First-principles data

At the PBEsol level, a neutral missing O atom (site 1 of 4) in ordered Sn0.5Ge0.25Si0.25O2 in Cmm2, #35 (24-site supercell) shows a theoretical widest gap near the Fermi level of 2.150 eV and a theoretical gap between filled and empty levels of 2.150 eV.

At the PBE+D3 level, a neutral Zn vacancy (site 1 of 3) in Mg3Zn3Se5O in R3 (24-atom cell) (remark: doubtful: the moment doesn't fit the electron count, so bands are partly filled on this k-mesh) shows a theoretical widest gap near the Fermi level of 1.272 eV and a theoretical gap between filled and empty levels of 0.000 eV.

At the PBE level, a neutral Li interstitial in HfZrGeSnO8 in I-4 (24-atom cell) shows a theoretical widest gap near the Fermi level of 2.937 eV and a theoretical gap between filled and empty levels of 0.000 eV.

According to PBE, a neutral O interstitial in Sc2InN3 in I4/mmm (30-atom cell) has a theoretical widest gap near the Fermi level of 1.101 eV and a theoretical gap between filled and empty levels of 1.101 eV.

At the HSE06@PBE level, a neutral missing Ga atom in zincblende gallium mononitride in F-43m, #216 (32-site supercell) shows a theoretical widest gap near the Fermi level of 1.089 eV, a theoretical gap between filled and empty levels of 0.833 eV, a net spin moment of the cell of 3 μB and a largest spin moment on one atom of 0.228 μB. Experimentally, undoped GaN (cubic, F-43m) has a band gap of 3.3 eV.

At the HSE06 level, Sc3AlIn2N6 in P31m, #157 shows a theoretical widest gap near the Fermi level of 2.711 eV and a theoretical gap between filled and empty levels of 2.711 eV.

At the HSE06@PBE level, Sb substituting for As in CuAu-ordered Ga2PAs in P-4m2 (1 in 8) shows a theoretical widest gap near the Fermi level of 1.613 eV and a theoretical gap between filled and empty levels of 1.613 eV. Experimentally, undoped Ga2PAs (alloy, F-43m) has a band gap of 2.0 eV (300 K).

According to LDA, HfSeS in Cm, #8 has a theoretical widest gap near the Fermi level of 0.368 eV and a theoretical gap between filled and empty levels of 0.368 eV.